{"formula": "InAl3Sb4", "sg": "Pmm2, #25", "xc": "r2SCAN+D3(BJ)-ATM", "atomic volume [A^3/atom]": 30}
{"formula": "Y2O2.812Se0.188", "sg": "Ia-3, #206", "case": "randomly mixed alloy", "xc": "r2SCAN meta-GGA", "atomic volume [A^3/atom]": 16}
{"formula": "CaAgAsO4", "sg": "Pnma", "xc": "r2SCAN meta-GGA", "atomic volume [A^3/atom]": 15}
{"formula": "CsAg2SbSe4", "sg": "I222, #23", "xc": "r2SCAN+rVV10", "atomic volume [A^3/atom]": 31}
{"formula": "Ru3Te2", "sg": "R32, #155", "xc": "mBEEF", "atomic volume [A^3/atom]": 19}
{"formula": "TiHfWC3", "sg": "Imm2", "xc": "HSE12s", "atomic volume [A^3/atom]": 11}
{"formula": "Sc2Mn2Zn15", "sg": "R-3m, #166", "xc": "r2SCAN meta-GGA", "atomic volume [A^3/atom]": 15}
{"formula": "Na2Cd3SnO6", "sg": "Fddd, #70", "xc": "r2SCAN meta-GGA", "atomic volume [A^3/atom]": 13}
{"formula": "InGaBP3", "sg": "P63mc, #186", "case": "-3% (0001) biaxial strain", "xc": "PET-OMAD-S (machine-learned potential)", "atomic volume [A^3/atom]": 18}
{"formula": "Sc3AsSe6", "sg": "C2/m, #12", "xc": "r2SCAN+rVV10", "atomic volume [A^3/atom]": 24}
{"formula": "Cu3AgV4O12", "sg": "Im-3, #204", "xc": "r2SCAN meta-GGA", "atomic volume [A^3/atom]": 10, "lab value": "volume 9.64 Å³/atom (300 K, diffraction)"}
{"formula": "hexagonal perovskite Ba5Ta4O15", "xc": "BEEF-vdW", "atomic volume [A^3/atom]": 15, "lab value": "volume 14.23 Å³/atom (diffraction)"}
{"formula": "Mg30FeCrO32", "sg": "Pmmm, #47", "xc": "r2SCAN+U", "atomic volume [A^3/atom]": 9}
{"formula": "S", "sg": "Pm-3m, #221", "case": "P = 1.5 GPa", "xc": "WC", "atomic volume [A^3/atom]": 16, "lab value": "S (Fddd) at ambient pressure: volume 25.78 Å³/atom (diffraction)"}
{"formula": "Au9In4", "sg": "P-43m, #215", "case": "+3% (001) biaxial strain", "xc": "PET-OMat-S (machine-learned potential)", "atomic volume [A^3/atom]": 20, "lab value": "unstrained Au9In4 (P-43m): volume 18.34 Å³/atom (diffraction)"}
{"formula": "ZrCuAg2", "sg": "I4/mmm, #139", "xc": "DFT-LDA", "atomic volume [A^3/atom]": 16}
{"formula": "Sb2AsBi9", "sg": "P1, #1", "xc": "rVV10", "atomic volume [A^3/atom]": 36}
{"formula": "Ag2MnSnTe4", "sg": "Pmn21, #31", "xc": "r2SCAN+rVV10", "atomic volume [A^3/atom]": 32}
{"formula": "elpasolite Cs2NaLuCl6", "xc": "r2SCAN meta-GGA", "atomic volume [A^3/atom]": 30}
{"formula": "In4P2AsSb", "sg": "I-4, #82", "xc": "DFT-LDA", "atomic volume [A^3/atom]": 27}
{"formula": "L12 NbRh3", "xc": "HSE06 hybrid DFT", "atomic volume [A^3/atom]": 14, "lab value": "volume 14.34 Å³/atom (diffraction)"}
{"formula": "CaHg4F12", "sg": "I4/mmm, #139", "xc": "r2SCAN meta-GGA", "atomic volume [A^3/atom]": 18}
{"formula": "HfTiO4", "sg": "P-421m, #113", "xc": "r2SCAN meta-GGA", "atomic volume [A^3/atom]": 11}
{"formula": "Ir2ZrSn", "sg": "P63/mmc, #194", "xc": "r2SCAN meta-GGA", "atomic volume [A^3/atom]": 18}